First-principles data

1. orthorhombic SnGe (No. 25): r2SCAN V/N 28.8 Å³/atom
2. orthorhombic HfWGa (No. 59): r2SCAN V/N 17.4 Å³/atom
3. orthorhombic GdRuC2 (No. 63): r2SCAN V/N 13.2 Å³/atom
4. tetragonal LuGa3(NO2)4(NO3)16 (No. 82): HSE06+D3 V/N 13.3 Å³/atom
5. rhombohedral SrCaLa2 (No. 160): r2SCAN V/N 44.4 Å³/atom
6. orthorhombic TiRh2 (No. 65), +1% biaxial strain in the (001) plane: HISS V/N 14.1 Å³/atom
7. orthorhombic Mg2Gd3In (No. 65): PBEsol V/N 26.6 Å³/atom
8. alpha-MnAs (P63/mmc): LAK V/N 18.7 Å³/atom [expt.: MnAs (Pnma): volume = 16.73 Å³/atom (diffraction)]